formula; symmetry; theory; result; observed
VTaNbC₃; I4mm, tetragonal; DFT-PBEsol; wavenumber of the lowest-lying optical phonon at the Brillouin zone centre (negative if imaginary) 156.7 cm-1; -
hexagonal argentous oxide; P-3m1, trigonal; DFT-PBEsol; volume per atom 13.7 Å3/atom; Ag2O (Pn-3m): volume 17.50 Å³/atom (diffraction)